Computed values

Experimentally, ScVO4 (I41/amd) has a volume of 11.72 Å³/atom (diffraction). According to WC, scheelite-type scandium vanadate has a V/N of 10.3 A^3/atom. According to r2SCAN, Sr₂BiPtO₆ [C2/m] has a V/N of 14.9 A^3/atom. According to r2SCAN, beta-aluminum titanate has a V/N of 10.2 A^3/atom. At the r2SCAN level, Sr₆Rh₂Pd [P3̄1m] shows a V/N of 36.7 A^3/atom. At the PET-MAD-S 1.6+D3(BJ) (machine-learned potential) level, scandium oxyiodide [C2/m] shows a V/N of 22.1 A^3/atom. At the PBEsol level, LuTaSe₄ [P2/c] (under an applied pressure of 1 GPa) shows a V/N of 23.3 A^3/atom. At the LDA level, ordered InTe₀.₅S₀.₅ [Pmn2₁] (-1% strain applied along the [001] axis) (remark: doubtful: it relaxed to a cell whose proportions differ from the given one's by over 8%) shows a V/N of 26.9 A^3/atom. According to r2SCAN+rVV10, Rb₂GeTeSe₂ [C2/m] has a V/N of 35.6 A^3/atom. At the Hartree-Fock level, Zn2Sb2O7 [C2/m] shows a V/N of 14.5 A^3/atom. According to r2SCAN+U, Cu₂Mg(PO₄)₂ [P1̄] has a V/N of 10.8 A^3/atom. According to r2SCAN, CuV2Se4 [Fd-3m] has a V/N of 20.1 A^3/atom. At the HSE06 level, AlCrV2O6 [R3] shows a V/N of 9.6 A^3/atom. At the r2SCAN level, Zr₄NiIr [I422] shows a V/N of 19.2 A^3/atom. According to PBEsol, Hg₂PbBi₅ [Cm] has a V/N of 29.2 A^3/atom. At the PET-MAD-S 1.6 (machine-learned potential) level, MoTiCSi [R3m] shows a V/N of 12.9 A^3/atom. In the lab, CeO2 (Fm-3m) shows a volume of 13.20 Å³/atom (diffraction). According to PET-OMat-S (machine-learned potential), cubic ceria has a V/N of 13.6 A^3/atom.